DFT results

## C8H16FeN4Na2O4S2 (P21/c), (001) surface, ending in 2 H (out of CH2) over C (out of CH2), H, H, HN, H, H, CO, C, S, HO, N, C, Na2Fe, C, N, HO, S, C, CO, H, H, HN, H, H, CH2, CH2 and H
r2SCAN+rVV10 results
cleavage energy: 26.7 meV Å⁻²
mean in-plane tensile surface stress: 0.0 N/m

## calcium(110)/yttrium platinum antimonide (110) stack
r2SCAN+rVV10 results
remark: this method failed a lab check: work of separation
interface separation energy: 1.63 J/m^2

## rhombohedral Li4S8Sc3U (R-3m)
r2SCAN meta-GGA results
main component Vzz of the EFG tensor at Sc: 0.53 ×10²¹ V/m²
quadrupole asymmetry parameter for scandium: 0.66
abs(CQ) for Sc: 2.84 MHz
position of the highest-frequency peak in the scandium NQR spectrum: 0.580 MHz

## orthorhombic Cu2GaInS2Se2 (Fmm2), -1.5% uniaxial strain along [010]
r2SCAN meta-GGA results
frequency of the lowest Γ-point optical mode (negative values denote imaginary frequencies): 61.33 1/cm

## ScPd3 on ZnSe(110)
r2SCAN meta-GGA results
interface energy: 0.02 J/m^2

## trigonal B2GaPt9Y3 (P-3m1)
r2SCAN meta-GGA results
perceptual lightness L*: 80
a* (CIELAB colour): -2
b* value: 6
chroma in the CIE L*a*b* colour space: 7

## rhombohedral Bi2GeTe4 (R-3m)
r2SCAN with spin–orbit coupling results
remark: The undoped crystal's own electrons and holes change the coefficient by 10 μV/K or more up to 10¹⁹ per cm³ at 300 K, up to 10²⁰ at 600 K and up to 10²⁰ at 900 K, and the second set's often at heavier doping and lower temperature too. Those values hang on the gap, and on giving electrons and holes the same relaxation time. r2SCAN usually makes a gap too narrow. HSE06 gives these bands a gap of 0.07 eV
undoped thermopower at 300 K with ∇T along a: -7 μV/K
undoped thermopower at 600 K with ∇T along a: 40 μV/K
undoped thermopower at 900 K with ∇T along a: 33 μV/K
intrinsic c-axis thermopower at 300 K: 200 μV/K
intrinsic c-axis thermopower at 600 K: 302 μV/K
intrinsic c-axis thermopower at 900 K: 264 μV/K

## PbZrO3 (Pbam), Cl on O's site, site 4f at 0 0.5 0.27, in the growth that favours it most
r2SCAN with HSE06 band edges results
remark: further charges may be stable
defect formation energy E^f for a mid-gap Fermi level: 1.83 eV

## HgO (I4/mmm)
PBEsol+D3(BJ) results
volume: 13.9 Å³ per atom
observed: HgO (Imm2): volume 16.13 Å³/atom (diffraction)

## monoclinic BaGeMgSe4 (P2_1/m)
r2SCAN+rVV10 results
Se 4p-band center vs. VBM (occupied states): -2.32 eV

## orthorhombic GaRh3V12 (Pmmm)
r2SCAN meta-GGA results
(ρλ)_max (worst transport axis): 29.7 ×10⁻¹⁶ Ω m²

## monoclinic As3Ga2In (Cc), neutral As vacancy (VAs), site 4a at 0.36 0.41 0.11, As-rich
r2SCAN+rVV10 results
formation enthalpy: 2.97 eV

## CaGeO3 perovskite (Pnma), interstitial Ge (Ge_i)
r2SCAN with HSE06 band edges results
remark: further charges may be stable
(+4/+2) CTL above the VBM: 2.33 eV
(+4/+2) CTL below the CBM: 1.56 eV
(+2/0) CTL above the VBM: 3.69 eV

## tetragonal Au2InTe4 (I4_1/amd)
r2SCAN+rVV10 results
g(EF): 0.34 per eV per atom

## orthorhombic O4Pr4Se3 (Amm2), at 300 K
r2SCAN meta-GGA results
median mean free path of heat carriers: 22 nm
median heat-carrier speed: 2.2 km s⁻¹
median τph (heat carriers): 11 ps

## Zr6CrIn2 (P-62m)
r2SCAN meta-GGA results
plasma frequency: 1.64 eV
√⟨v_F²⟩: 1.71 ×10⁵ m/s
ρλ: 34.3 ×10⁻¹⁶ Ω m²
plasma frequency along the direction where it is lowest: 1.22 eV
Drude plasma energy (maximum over directions): 2.27 eV
ρλ product along the best axis: 19.4 ×10⁻¹⁶ Ω m²